- a-Ta0.65La0.35O2.15: r2SCAN+rVV10 (remark: a learned potential made the glass) specific mass 7.21 g/cm3
- Ca2LaInS4 (space group P2/m, No. 10): r²SCAN unit-cell edge length a 7.131 Å, lattice constant b 4.159 Å, c-axis lattice parameter 7.292 Å, volumetric mass density 3.741 g/cm3, average nearest-neighbour interatomic distance 2.876 Å, cell angle beta (conventional cell) 108.5 deg
- ScPd6In8 (space group R-3, No. 148): r²SCAN 3d-projected local density of states at the Fermi level per eV per scandium atom 0.37, 4d-projected local density of states at the Fermi level per eV per palladium atom 0.14, 5s-projected local density of states at the Fermi level per eV per indium atom 0.052, 5p-projected local density of states at the Fermi level per eV per indium atom 0.26
- Y2GaSi2 (space group Immm): r²SCAN incompressibility 85 GPa
- double perovskite Ca2FeWO6: r2SCAN+U atomic volume 11.8 A^3/atom
- ErNiSb (110) grown on BaPdS2 (110): r2SCAN+rVV10 with HSE06 band edges (remark: 4f levels left out) valence band offset ΔE_v (positive if lower in BaPdS2) 1.07 eV, conduction band offset ΔE_c (positive if lower in BaPdS2) 0.27 eV
- Ru on GaAs(001): r2SCAN with HSE06 band edges (remark: this method failed a lab check: a barrier's change between two contacts on one III–V crystal; this method failed a lab check: a barrier's change between two nitrides or other such compounds on Si or Ge) n-type Schottky barrier height 0.67 eV, p-type Schottky barrier height 0.55 eV; vs expt.: Ru on GaAs: Schottky barrier for electrons 0.86 eV (film, 1e+16 carriers per cm³, MOCVD-grown GaAs, metal deposited in UHV, I-V)
- BaRuTaO6 (space group P312): r²SCAN unsigned on-site spin magnetic moment (Ru, w/ SOC) 1.61 μ_B
- UPb (space group I4_1/amd, No. 141): r²SCAN computed bandgap energy 0.00 eV
- Sr2Pt5Cu5 (space group Pmmm): r²SCAN incompressibility 139 GPa
- Co2SnGe (space group P21/c): r²SCAN single-crystal elastic constant C44 106 GPa, single-crystal elastic constant C55 108 GPa, single-crystal elastic constant C66 58.8 GPa, single-crystal elastic constant C15 1.3 GPa, single-crystal elastic constant C25 3.1 GPa, single-crystal elastic constant C35 -0.9 GPa
- TiCo4Si2 (space group P4_2/mnm, No. 136): r2SCAN with spin–orbit coupling MCA constant 1.19 MJ/m³, magnetocrystalline anisotropy energy 0.16 meV per magnetic atom, anisotropy field B_a 3.5 T, magnetic hardness parameter 1.43, upper limit of the energy product 145 kJ/m³, spin magnetization 0.85 T
- AuP (space group Imma): r²SCAN hole polaron binding energy (Fröhlich model) 0.3 meV, electron polaron binding energy (Fröhlich model) 0.3 meV
- TbFeSi (space group P4/nmm): r2SCAN+DMFT at 600 K with a fixed double counting, paramagnetic, from the conductivity under 0.5 eV plasma energy from the DMFT conductivity integrated up to 0.5 eV 3.52 eV
- BiFeO3 (space group R3m, No. 160): r2SCAN+U shifted to the HSE06 gap static refractive index n(0) 2.36, high-frequency dielectric constant 5.55, real part of the complex refractive index at 589 nm 2.46, birefringence in the long-wavelength limit 0.053, double refraction for 589 nm light 0.074, Abbe number 18; vs expt.: BiFeO3 (R3c): refractive index 3.22 (at 600 nm, 298 K, polycrystalline film, graded-index model, spectroscopic ellipsometry); BiFeO3 (R3c): size of the birefringence 0.34 (at 550 nm, optically negative, 297 K, retardation measured on an oblique cut)
- ZrSn2 (space group Fddd, No. 70): r²SCAN transition temperature T_c calculated with μ* set to 0.10 0.00 K, transition temperature T_c calculated with μ* set to 0.16 0.00 K